Formula & Space group & Case & measured & Method & Remark & Maximum zone-center phonon frequency (no LO-TO splitting) [1/cm] \\
\hline
Hf2TiN & Cmmm & - & - & HSE06 hybrid DFT & without LO-TO splitting & 681 \\
HfTiAgCu & P4mm & - & - & PET-OMat-S (machine-learned potential) & without LO-TO splitting & 249 \\
tetragonal Nb$_{4}$CuGa & I422 & - & - & HISS & without LO-TO splitting & 294 \\
hexagonal Y$_{3}$Au$_{5}$ & P$\bar{6}$2m & - & - & PET-OMat-S (machine-learned potential) & without LO-TO splitting & 155 \\
MgPd2Cu & Fm-3m & - & - & EAM (force field) & without LO-TO splitting & 343 \\
orthorhombic SiO$_{2}$ & Ama2 & - & SiO2 (P42/mnm): highest zone-centre phonon 966.2 cm⁻¹ (Raman) & r2SCAN meta-GGA & without LO-TO splitting & 1234 \\
cubic NbPt$_{2}$ & Fd$\bar{3}$m & in the NbCo$_{2}$ lattice & - & HSE06 hybrid DFT & without LO-TO splitting & 511 \\
tetragonal EuFe$_{4}$Al$_{8}$ & I4/mmm & - & - & r2SCAN meta-GGA & without LO-TO splitting & 370 \\
Mn5S4Se & Cm & - & - & DFT (PBEsol) & not the ground state; without LO-TO splitting & 305 \\
orthorhombic CaMgPb & Pnma & - & - & r2SCAN meta-GGA & without LO-TO splitting & 242 \\
Au2ZrP2 & P-3m1 & - & - & PET-OMat-S (machine-learned potential) & without LO-TO splitting & 283 \\
tetragonal In$_{2}$AlP$_{2}$As & I$\bar{4}$m2 & - & - & DFT (PBEsol) & without LO-TO splitting & 394 \\
InBiTa2O8 & P-1 & -1.6% biaxial strain in the (001) plane & - & r2SCAN meta-GGA & without LO-TO splitting & 871 \\
ramsdellite MnO$_{2}$ & Pnma & - & MnO2 (lambda, delithiated spinel, Fd-3m): highest zone-centre phonon 640 cm⁻¹ (powder, ex situ Raman mapping) & r2SCAN+U & without LO-TO splitting & 813 \\
monoclinic MgAu$_{2}$F$_{8}$ & C2/m & biaxially strained by -1.5% in the (001) plane & - & rVV10 & without LO-TO splitting & 589 \\
orthorhombic ZrVNiSi$_{3}$ & Amm2 & - & - & HSE06 hybrid DFT & without LO-TO splitting & 416 \\
Ca2MgFeO6 & C2/m & - & - & r2SCAN+U & has imaginary modes; without LO-TO splitting & 734 \\
monoclinic Rb$_{2}$ZrCl$_{2}$Br$_{4}$ & C2/m & -1% uniaxial strain parallel to [010] & - & DFT (PBEsol) & without LO-TO splitting & 303 \\
tetragonal Ba$_{4}$Zr$_{3}$O$_{10}$ & I4/mmm & - & - & MACE-MPA-0 (machine-learned potential) & without LO-TO splitting & 702 \\
orthorhombic Ga$_{2}$Al$_{2}$N$_{3}$As & Cmm2 & - & - & DFT (PBEsol) & without LO-TO splitting & 572 \\
tetragonal MoPt & P4/mmm & - & - & HSE06 hybrid DFT & without LO-TO splitting & 192 \\
cubic ZrRuCoAl & F$\bar{4}$3m & - & - & MACE-MPA-0 (machine-learned potential) & without LO-TO splitting & 296 \\
cubic Cs$_{3}$TaS$_{4}$ & I$\bar{4}$3m & in the Tl$_{3}$TaS$_{4}$ lattice & - & PET-OMat-S (machine-learned potential) & without LO-TO splitting & 418 \\
cotunnite (PbCl$_{2}$) & - & - & - & r2SCAN+rVV10 & without LO-TO splitting & 226 \\
trigonal GaAl$_{2}$AsN$_{2}$ & P3m1 & - & - & PET-OMat-S (machine-learned potential) & without LO-TO splitting & 707 \\
tetragonal MnFe$_{4}$Al$_{3}$ & P4/mmm & - & - & r2SCAN meta-GGA & doubtful: it relaxed to a cell whose proportions differ from the given one's by over 8%; without LO-TO splitting & 368 \\
NbW & Fd-3m & -2% uniaxial strain along [001] & - & DFT (PBEsol) & without LO-TO splitting & 257 \\
monoclinic ZrHf$_{2}$O$_{6}$ & Cm & - & - & MACE-MPA-0 (machine-learned potential) & without LO-TO splitting & 718 \\
monoclinic In$_{2}$B$_{3}$P$_{4}$Sb & Cm & - & - & PET-MAD-S 1.6 (machine-learned potential) & without LO-TO splitting & 700 \\
cubic RbPN$_{2}$ & Fd$\bar{3}$m & - & - & PET-OMat-S (machine-learned potential) & without LO-TO splitting & 1210 \\
GaAl3PN3 & Pm & - & - & PET-OMAD-S (machine-learned potential) & without LO-TO splitting & 684 \\
tetragonal ordered Pt$_{3}$In$_{0.5}$Al$_{0.5}$ & P4/mmm & - & - & HSE06 hybrid DFT & without LO-TO splitting & 245 \\